Computed values

| crystal | space group | case | method | remark | result | experiment |
|---|---|---|---|---|---|---|
| PdCo₂PtIn₂ | No. 156 | - | DFT (PBEsol) | doubtful: the cells may differ in a second way, such as a distortion that only some of them made, so their differences needn't come from the stated change | density of states within about 0.2 eV of the Fermi level 0.884 states/eV per atom; spin polarisation near the Fermi level -53.87 %; largest spin moment on one atom 1.260 μB | - |
| aluminum diboride (AlB₂) | No. 191 | +2% uniaxial strain along [1-100] | LDA (VWN) | - | density of states within about 0.2 eV of the Fermi level 0.125 states/eV per atom | - |
| Ta₅W₄Zn | - | (101)-oriented slab, about 13 Å thick ({510} on the underlying cubic axes), with Nb for the outermost Ta | hybrid DFT (HSE06) | - | density of states within about 0.2 eV of the Fermi level 0.529 states/eV per atom | - |
| BeAu₂GeO₄ | No. 82 | - | DFT-LDA | - | density of states within about 0.2 eV of the Fermi level 0.473 states/eV per atom | - |
| CuIn2Bi | R3m | +2.4% biaxial strain in the (0001) plane, other dimensions held | hybrid DFT (HSE06) | - | density of states within about 0.2 eV of the Fermi level 0.354 states/eV per atom; mean Fermi velocity 10.59 10⁵ m/s | - |
| TaN | P-62m | - | hybrid DFT (HSE06) | - | density of states within about 0.2 eV of the Fermi level 0.068 states/eV per atom | - |
| indium (In) | No. 139 | -1.5% biaxial strain in the (100) plane | r2SCAN+SOC | - | density of states within about 0.2 eV of the Fermi level 0.388 states/eV per atom; mean Fermi velocity 16.77 10⁵ m/s; Drude plasma energy (mean over directions) 10.73 eV; resistivity times mean free path, ρλ (mean over directions) 7.363 10⁻¹⁶ Ω m²; mean in-plane stress, positive in tension -0.983 GPa | unstrained In (I4/mmm): plasma energy = 10.9 eV (unrestricted Drude plus two-Lorentz fit) |
| PtPd₆Cu | No. 123 | - | DFT-LDA | - | density of states within about 0.2 eV of the Fermi level 1.738 states/eV per atom | - |